## Ba2ScUO6 (Fm-3m)
DFT (r2SCAN) results
cell volume per atom: 15 Å3/atom

## Sc4FeSeS2 (P2/m)
hybrid DFT (HSE06) results
cell volume per atom: 19 Å3/atom

## CsPtOsO6 (Imma)
DFT (r2SCAN) results
cell volume per atom: 14 Å3/atom

## RuOs2Ir (Amm2)
DFT (r2SCAN) results
cell volume per atom: 14 Å3/atom

## GaNbO4 (Pnc2)
DFT (r2SCAN) results
cell volume per atom: 11 Å3/atom
experiment: GaNbO4 (C2): volume = 12.59 Å³/atom (diffraction)

## Li2InGaTe4 (I-4)
PET-OMat-S (machine-learned potential) results
cell volume per atom: 32 Å3/atom

## LaAg35 (P-6m2)
DFT-LDA results
cell volume per atom: 16 Å3/atom

## C11H13NO3 (P2_1)
r2SCAN+rVV10 results
cell volume per atom: 9 Å3/atom

## HgCd4SeTe4 (R3m)
Stillinger-Weber (force field) results
cell volume per atom: 33 Å3/atom

## LaAg2ZnF8 (P-1)
DFT (r2SCAN) results
cell volume per atom: 14 Å3/atom

## NaLi2YCl6 (R3)
DFT (r2SCAN) results
cell volume per atom: 23 Å3/atom

## KTbO2 (P6_3/mmc)
r2SCAN+rVV10 results
cell volume per atom: 16 Å3/atom